At the r2SCAN+rVV10 with HSE06 band edges level, a vacant selenium site in Zn₂TeSe (R3m) (optimal growth conditions for forming the defect) shows a formation energy E_f of the defect with charge +2 for a Fermi level at the top of the valence band of 0.92 eV, a formation energy E_f of the defect with charge +1 for a Fermi level at the top of the valence band of 1.96 eV and a formation energy E_f of the defect with charge 0 for a Fermi level at the top of the valence band of 2.09 eV.

At the r2SCAN+D3(BJ) level, NbW2S3Se3 (Cm) shows a volume per atom of 19.7 Å^3/atom.

According to DFT (r2SCAN), TiFePtGa (F4̄3m) has a volume-normalised absorption cross-section of a small spherical particle in water over 400–700 nm of 11 μm²/μm³ and a volume-normalised absorption cross-section of a small spherical particle in water over 700–1350 nm of 4.7 μm²/μm³.

At the HSEsol level, hcp Al shows a density of states N(E) averaged over approximately EF ± 0.4 eV of 0.361 states/eV per atom.

At the DFT (r2SCAN) level, AuTaS₂ (P6₃/mmc) shows a principal EFG component Vzz at the Ta site of -12.5 ×10²¹ V/m², an asymmetry parameter of the electric field gradient at Ta of 0.00, a magnitude of the Ta quadrupole coupling constant of 959 MHz, a highest ν_NQR(Ta) of 205 MHz, a principal EFG component Vzz at the S site of 5.96 ×10²¹ V/m² and an asymmetry parameter of the electric field gradient at S of 0.00.

According to DFT (r2SCAN), γ-brass Au₉In₄ has a density of electronic states at εF of 0.13 per eV per atom.

At the HSE06 with spin–orbit coupling level, Lu₂MgGe₂ (P4/mbm) shows an intrinsic a-axis conductivity per unit relaxation time (σa/τ) at T = 300 K of 150 ×10¹⁸ per Ω m s, an intrinsic a-axis conductivity per unit relaxation time (σa/τ) at T = 600 K of 150 ×10¹⁸ per Ω m s, an intrinsic a-axis conductivity per unit relaxation time (σa/τ) at T = 900 K of 150 ×10¹⁸ per Ω m s, a σcc/τ at zero doping and T = 300 K of 280 ×10¹⁸ per Ω m s, a σcc/τ at zero doping and T = 600 K of 270 ×10¹⁸ per Ω m s and a σcc/τ at zero doping and T = 900 K of 270 ×10¹⁸ per Ω m s.

According to MEAM (force field), L12 FePt3 (Pm-3m) (+1.6% uniaxial strain along [111]) (remark: not the ground state) has a strain energy of 2.678 meV atom⁻¹ and a tension-positive uniaxial stress of 3.757 GPa.

At the DFT (r2SCAN) level, Pb2Cd2SnSe5 (P-1) shows a distance from tin to the furthest atom in its first coordination sphere of 3.113 angstrom.

According to r2SCAN+U+rVV10, Mn₅VO₁₂ (C2/m) has an E_hull of 117 meV atom⁻¹ and a ρ of 4.54 g cm⁻³.

At the DFT (r2SCAN) level, Pd₄PtAu (P4/mmm) shows a Curie point Tc of 300 K, a mean-field critical temperature of 423 K, a θCW of 420 K and a spin wave (SW) bandwidth WSW of 544 meV.

According to DFT (r2SCAN), AuNbS2 (P-6m2) has a real permittivity ε′ at 633 nm of 9.3 and an ε″(633 nm) of 15.

At the HSE06 fit to orders level, YCu2O4 (C2/c) (transition: Néel) (remark: from a doubtful fit) shows a mean-field Néel temperature T_N from HSE06 energy mapping of 16 K, a HSE06 Weiss constant from a fit to ordered spin states of 4 K, a spin-wave bandwidth (HSE06, total-energy mapping) of 13 meV and a spin-wave speed c from a spin model fitted to HSE06 energies of magnetic orderings of 3.1 km s⁻¹.

At the PBEsol+SOC level, Cu₂C (Fm3̄m) (remark: without LO-TO splitting) shows a maximum zone-center phonon frequency (no LO-TO splitting) of 357 cm^-1.

At the r2SCAN+SOC level, HfFe₂In (P4/mmm) shows a density of states N(E) averaged over approximately EF ± 0.2 eV of 0.856 states/eV per atom, a highest spin magnetic moment among all atomic sites of 1.945 μB and a maximum absolute local orbital moment of 0.099 μB.

At the HSE12 level, a neutral Sc vacancy in Sc6IrO12 (R-3) (38-atom cell) shows a calculated largest gap near EF of 1.715 eV, a calculated HOMO-LUMO gap of 1.715 eV, a total magnetic moment per cell of 3 μB and a highest spin magnetic moment among all atomic sites of 1.084 μB.

At the r2SCAN+rVV10 level, MnSbSe₄ (P2/m) (T = 600 K) (remark: metallic, and in good metals electrons carry most of the heat; the lattice part leaves out scattering by electrons, so may be too high) shows a phonon thermal conductivity of 3.0 W/mK, an isotope-pure lattice thermal conductivity (LTC) of 3.1 W/mK, a lattice contribution to the thermal conductivity with 100 nm grains of 2.4 W/mK, a lattice thermal diffusivity (D_lat) of 1.8 mm²/s, an isochoric heat capacity per unit volume of 1.73 MJ/(m³ K) and an anharmonic phonon line width in % of frequency (heat-capacity-weighted average) of 2.8.

At the r2SCAN+rVV10 level, Y6GaTe5 (C2/m) shows an unscreened free-electron (Drude) plasma energy of 3.75 eV, an unscreened plasma energy (minimum over polarisation directions) of 3.58 eV, a lowest bulk plasmon energy of 15.68 eV, an absorptance averaged over the solar spectrum in the opaque limit of 61 %, a T_lum (film thickness 10 nm) of 51 % and a spectral extent of optical hyperbolicity of 0.00 eV.

At the r2SCAN shifted to the HSE06 gap level, K₃Ca₃IO₈ (R3̄m) shows a n∞ of 1.69, an ε_inf of 2.85, a refractive index at 589 nm of 1.73, a birefringence Δn at long wavelengths of 0.024, a 589 nm birefringence of 0.024 and a threshold energy for direct absorption of 1 per micrometer of 2.56 eV.

According to r2SCAN+U, BaY2CoO5 (Pnma) has a ρ of 6.06 g cm⁻³.

According to r2SCAN+U shifted to the HSE06 gap, Rb3Ca2UO6 (C2/m) has a threshold energy for direct absorption of 1 per micrometer of 4.12 eV, a calculated blueshift of the absorption onset from the bandgap of 0.17 eV, a threshold energy for direct absorption of 10 per micrometer of 5.73 eV, an α_dir(589 nm) of 0.00 per μm and a theoretical maximum power conversion efficiency of a 0.5 μm thick solar cell from direct absorption of 0.0 %.

At the DFT (r2SCAN) level, LaPt₂CuSi₂ (P3̄m1) (in the LaPt₂PdSi₂ lattice) shows a density of states N(E) averaged over approximately EF ± 0.2 eV of 0.486 states/eV per atom, a ħω_p (directional average) of 5.487 eV, a ħω_p,ab of 6.293 eV, a Drude plasma energy ħω_p along the c axis of 3.338 eV, a directionally averaged resistivity–mean free path product of 11.39 10⁻¹⁶ Ω m² and an ab-plane ρ × λ of 9.233 10⁻¹⁶ Ω m².

At the DFT (r2SCAN) level, LaIr2SnGe (P4/nmm) shows a worst-axis resistivity scaling figure of merit ρ0 × λ of 44.7 ×10⁻¹⁶ Ω m².

According to DFT (r2SCAN), KLiBaZnF₆ (F4̄3m) has a K 3p PDOS per atom integrated over occupied states of 6.0, an occupied K 3p band center relative to the valence band maximum of -10.36 eV, a Ba 5p PDOS per atom integrated over occupied states of 5.9, an occupied Ba 5p band center relative to the valence band maximum of -9.61 eV, a Zn 3d PDOS per atom integrated over occupied states of 10 and an occupied Zn 3d band center relative to the valence band maximum of -2.79 eV.

At the DFT (PBE) level, rhodochrosite (MnCO₃) shows an isotropic shear modulus of 40.1 GPa, an effective isotropic Young modulus Y of 105 GPa, a Poisson's ratio of a randomly oriented polycrystal of 0.313, a stiffness matrix element C11 of 184 GPa, a stiffness matrix element C12 of 80.7 GPa and a stiffness matrix element C13 of 59.8 GPa. Experiment gives it a C11 of 224 GPa (Brillouin scattering), a C12 of 93 GPa (Brillouin scattering) and a C13 of 76 GPa (Brillouin scattering).

At the r2SCAN+U level, Na₃ScMo₂O₆ (C2/m) shows a volume per atom of 11.7 Å^3/atom.

At the DFT (r2SCAN) level, Sc₃TiFe₈ (R3m) shows an enthalpy of formation of -0.20 eV/atom.

At the DFT (r2SCAN) level, CaPdAl (Imma) shows an unscreened free-electron (Drude) plasma energy of 5.12 eV, an unscreened plasma energy (minimum over polarisation directions) of 4.06 eV, a lowest bulk plasmon energy of 12.34 eV, a Q_LSP (−ε′/ε″) at 633 nm of 0.75, an absorptance averaged over the solar spectrum in the opaque limit of 32 % and a T_lum (film thickness 10 nm) of 38 %.

At the r2SCAN+rVV10 level, anti-Th3P4-type Pr₄As₃ shows an enthalpy of formation of -1.49 eV/atom.

According to DFT (r2SCAN), TlBi2GaO6 (R3) has an average atomic basin volume of thallium from Bader analysis of 15.7 Å3, an average atomic basin volume of bismuth from Bader analysis of 18.7 Å3, an average atomic basin volume of gallium from Bader analysis of 7.6 Å3 and an average atomic basin volume of oxygen from Bader analysis of 13.0 Å3.

According to DFT (r2SCAN), K₃GeO₃(NH₂) (P1̄) has a K 3p PDOS per atom integrated over occupied states of 6.0, an occupied K 3p band center relative to the valence band maximum of -12.10 eV, a Ge 4s PDOS per atom integrated over occupied states of 0.6, an occupied Ge 4s band center relative to the valence band maximum of -6.20 eV, a Ge 4p PDOS per atom integrated over occupied states of 1.1 and an occupied Ge 4p band center relative to the valence band maximum of -2.90 eV.

At the DFT (r2SCAN) level, Sr₃PdZn (P2₁/m) shows a spectral extent of optical hyperbolicity of 0.00 eV and a mean interband ε″ (800–2500 nm) of 23.